Computed values

Formula & Symmetry & System & Functional & Remark & Formation energy [eV/atom] & measured \\
\hline
Ti$_3$N$_2$O$_3$ & Cmcm, #63 & - & MACE-MPA-0 (machine-learned potential) & - & -2.47 & - \\
NaAg$_2$TaS$_4$ & I$\bar{4}$2m, #121 & - & r²SCAN+rVV10 & - & -0.79 & - \\
RhSnSbO$_6$ & P4$_2$nm, #102 & - & r2SCAN & - & -1.49 & - \\
Pt$_3$AuZn$_4$ & P4/mmm, #123 & - & MACE-MPA-0 (machine-learned potential) & - & -0.48 & - \\
Ca$_2$AlGeO$_6$ & P2$_1$/c, #14 & - & r²SCAN+rVV10 & - & -2.75 & - \\
MgLu$_2$HfO$_6$ & R3, #146 & - & SevenNet-l3i5 (machine-learned potential) & - & -3.42 & - \\
Li$_2$IrSi$_3$ & P6$_3$/mmc, #194 & - & r2SCAN & - & -0.51 & - \\
HfSn$_2$S$_3$Se$_3$ & R3, #146 & - & PET-MAD-S 1.6+D3(BJ) (machine-learned potential) & - & -0.88 & - \\
Hf$_6$FeZn$_2$ & P$\bar{6}$2m, #189 & - & r2SCAN & - & -0.10 & - \\
FePd6Al & Cmmm & - & r2SCAN & - & -0.38 & - \\
MgNi$_6$Ga$_6$ & Immm, #71 & - & r2SCAN & - & -0.36 & - \\
ordered WSi$_{0.5}$Ge$_{1.5}$ & C2, #5 & - & SCAN & doubtful: it includes the strain energy of another functional's geometry & 0.16 & - \\
Te$_2$Se & - & nanosheet & LDA & - & 0.11 & - \\
MgGa$_{14}$Sn & Amm2, #38 & - & r2SCAN & - & 0.10 & - \\
LaRuSbO$_6$ & P312, #149 & - & r2SCAN & - & -2.08 & - \\
C$_{16}$H$_{18}$Cl$_2$N$_2$OZn & P$\bar{1}$, #2 & - & r²SCAN+rVV10 & - & -0.20 & - \\
MnTiO$_4$ & I4$_1$md, #109 & - & r²SCAN+U & - & -2.55 & - \\
DyCuPb & P4222 & - & PBEsol & - & -0.04 & - \\
demicheleite-(I) (bismuth thioiodide) & - & - & MS2 & - & -0.41 & formation enthalpy -120 kJ/mol (at 298 K, by electromotive force measurements) \\
Li$_2$BaP$_2$ & I4/mmm, #139 & - & SCAN+rVV10 & - & -1.01 & - \\
Ga$_2$Al$_2$AsSb$_3$ & Fmm2, #42 & Aem2 ordered phase & LDA & doubtful: it includes the strain energy of another functional's geometry & -0.19 & - \\
CsCl-type CsAu & Pm-3m & - & B3LYP & - & -0.60 & - \\
CaYAgIn & F-43m & - & r2SCAN & - & -0.47 & - \\
SrMgPt2Si2 & P-3m1 & - & HSE06 & doubtful: it includes the strain energy of another functional's geometry & -0.91 & - \\